Crystal  Symmetry  System  Theory  Result  lab value
Bi₂CaO₆  P3̄1m  -  r2SCAN  volume 15 Å^3/atom  -
zirconium tetrafluoride  P2₁/c  Cuᵢ  HSE06  E(+/2+) - E_VBM 4.36 eV; E_CBM - E(+/2+) 3.48 eV  -
chalcopyrite CuGaSe2  I-42d  -  revPBE+D3  volume 21 Å^3/atom  volume 21.76 Å³/atom (293 K, diffraction)
rock-salt europium sulfide  Fm3̄m  (110) face, terminated by half a plane of EuS over EuS  r2SCAN+rVV10  atom-projected moment m of the Eu atoms closest to the surface 6.81 μ_B  -
AlZnTi₂  P4/mmm  (203) face  PBEsol  work function φ 4.2 eV  -
NpCu₃Cl₈  P1̄  -  r2SCAN+rVV10  total magnetic moment per atom 0.2 μB/atom  -
perovskite neodymium scandate  -  at T = 300 K  r2SCAN  frequency below which phonons contribute 50% of κ_L 56 cm-1; frequency below which phonons contribute 90% of κ_L 239 cm-1  -
MnCdAgCl₆  P3̄1c  -  r2SCAN+U  main component V_zz of the EFG tensor at Ag -1.39 ×10²¹ V/m²; electric field gradient asymmetry η at the silver nucleus 0.00; main component V_zz of the EFG tensor at Cd 1.81 ×10²¹ V/m²; electric field gradient asymmetry η at the cadmium nucleus 0.00; main component V_zz of the EFG tensor at Mn -0.14 ×10²¹ V/m²; electric field gradient asymmetry η at the manganese nucleus 0.00  -
I4mm BaSrTi₂O₆(110) [perovskite (100)] with a Pm3̄m PrMg(100) overlayer  -  -  r2SCAN+rVV10  shortest distance across the interface 2.53 Å; interface dipole potential step ΔV -1.49 eV  -
UCuCsTe₄  P2₁/m  -  r2SCAN+rVV10  density of states at the Fermi level 0.16 per eV per atom  -
germanium dioxide  Pna2₁  at T = 600 K  r2SCAN  frequency below which phonons contribute 50% of κ_L 61 cm-1; frequency below which phonons contribute 90% of κ_L 203 cm-1  -
MgCeNaCl₆  P3̄1c  -  r2SCAN+U shifted to the HSE06 gap  ordinary refractive index at 589 nm 1.64; index of refraction for c-polarized light (589 nm) 1.61  -